Computed values

Calculations on ordered Mg0.5Hg0.25Zn0.25S (P3m1, no. 156) with DFT-LDA yield a ΔE_f of -1.0 eV/atom. With DFT (r2SCAN), we obtain for LaSi2P6 (130) (Cmc21, no. 36) (terminated by P over P and 3 P, from the bulk band edges) a surface electron affinity (EA) of 4.0 eV. With DFT (r2SCAN), we obtain for Sc2Rh5B2As (P4/mbm, no. 127) a Sc-3d N(E_F) per eV per Sc atom of 0.25, a Rh-4d N(E_F) per eV per Rh atom of 0.23, a B-2p N(E_F) per eV per B atom of 0.11, an As-4s N(E_F) per eV per As atom of 0.067 and an As-4p N(E_F) per eV per As atom of 0.18. Calculations on Ti2Te2S (P21/m, no. 11) with hybrid DFT (HSE06) yield a calculated E_gap of 0.0 eV. Calculations on MoNi3 (Pmmn, no. 59) (at 600 K) with DFT (r2SCAN) yield a median MFP of heat-carrying phonons of 6.6 nm, a median heat-carrier speed of 2.6 km s⁻¹ and a thermal-conductivity-weighted median phonon lifetime of 3.2 ps. With hybrid DFT (HSE06), we obtain for V10NbW (C2/m) (Immm order) (remark: doubtful: it includes the strain energy of another functional's geometry) a total-energy difference E − E(ordered C2/m) of -0.797 meV per atom. With r2SCAN+SOC, we obtain for cadmium tin phosphide chalcopyrite a calculated E_gap of 0.8 eV. Measurements on CdSnP2 (I-42d) find a band gap of 1.17 eV. Calculations on alpha-cerium metal (Fm-3m, no. 225) with DFT (r2SCAN) yield a 5d orbital population per Ce atom (occupied states) of 2.5, an occupied Ce 5d band centre relative to E_F of -1.39 eV, a 4f orbital population per Ce atom (occupied states) of 1.1 and an occupied Ce 4f band centre relative to E_F of -0.69 eV.